Ba2AuBi (Fm-3m) by r²SCAN+rVV10 => mean atomic volume 35.5 Å³/atom
Br$_6$InLi$_2$Na (#146) by r²SCAN+rVV10 => mean atomic volume 25.8 Å³/atom
AgO$_{12}$Pu$_3$Rb$_2$ (#166) by r²SCAN => mean atomic volume 17.4 Å³/atom
Li$_2$MoO$_6$Te (#14) by r²SCAN => mean atomic volume 12.2 Å³/atom; vs experimental value: volume = 12.17 Å³/atom (293 K, diffraction)
CuHf$_3$ (#223) by r²SCAN => mean atomic volume 19.3 Å³/atom
Ba$_4$Cl$_2$Ge$_3$S$_9$ (#173) by r²SCANh => mean atomic volume 28.6 Å³/atom; vs experimental value: volume = 27.96 Å³/atom (293 K, diffraction)
BaCoF$_6$ (#166) by HSE => mean atomic volume 14.3 Å³/atom
CoCl2 (I-42d) by r²SCAN+U+rVV10 => mean atomic volume 24.2 Å³/atom; vs experimental value: CoCl2 (R-3m): volume = 21.09 Å³/atom (diffraction)
KO$_8$PuV$_2$ (#12) by r²SCAN+U => mean atomic volume 17.4 Å³/atom
AgIrS$_2$ (#166) by optB88-vdW => mean atomic volume 20.0 Å³/atom
Ag$_3$AuGa$_2$La$_2$Mg$_2$ (#5) by GGA-PBEsol => mean atomic volume 21.6 Å³/atom
Mn5GePo3 (P4/nmm) by r²SCAN+rVV10 => mean atomic volume 25.9 Å³/atom
BaFTe (#12) by r²SCAN+rVV10 => mean atomic volume 27.6 Å³/atom
Ag$_2$GaInTe$_4$ (#82) by PET-MAD-S 1.6 (machine-learned potential) => mean atomic volume 32.4 Å³/atom
GeSbSi (#164) by PET-OMAD-S (machine-learned potential) (remark: doubtful: it relaxed to a cell whose proportions differ from the given one's by over 8%) => mean atomic volume 27.0 Å³/atom
Pd$_6$Te$_2$V (#107) by r²SCAN => mean atomic volume 18.2 Å³/atom